CdSbAsO6 (space group P312, trigonal) by hybrid DFT (HSE06) → cell volume per atom 12.0 Å^3/atom
CdCl2 (space group R-3m) by PBE+D3 → cell volume per atom 25.1 Å^3/atom; vs experimental value: volume = 24.94 Å³/atom (diffraction)
Cs2AgSbCl6 double perovskite (space group Fm-3m), +1.2% biaxial strain in the (111) plane by WC → cell volume per atom 29.5 Å^3/atom; vs experimental value: unstrained Cs2AgSbCl6 (Fm-3m): volume = 30.32 Å³/atom (213 K, diffraction)
wurtzite CuI (space group P63mc) by PET-OMAD-S (machine-learned potential) → cell volume per atom 26.4 Å^3/atom; vs experimental value: volume = 28.51 Å³/atom (diffraction)